Computed values

crystal; symmetry; theory; E_f [eV atom⁻¹]; lab value
SrCdGe; P-6m2, #187; PBEsol; -0.5; -
Zr4BSe3; P-3m1, #164; r2SCAN; -1.3; -
CrMn2FeP4; Cc, #9; r2SCAN; -0.5; -
Ti2V3C3N2; I4/mmm, #139; r2SCAN; -1.1; -
ThMo2; Fd-3m; r2SCAN; 0.2; -
MgNiN; P4/mmm, #123; r2SCAN; -0.4; -
Y2MgZn2; Cmmm; PBE; -0.3; -
Na2GeP2; Ibam; r2SCAN; -0.4; -
InAlCl4; I41/a; HSE06+D3; -1.5; -
NaLi(BF4)2; I-4m2, #119; r2SCAN; -3.1; -
cotunnite (PbCl2); -; r2SCAN+rVV10; -1.4; formation enthalpy -1.242 eV per atom (at 298 K)
Li4PdHg2Cd; R3m, #160; r2SCAN; -0.4; -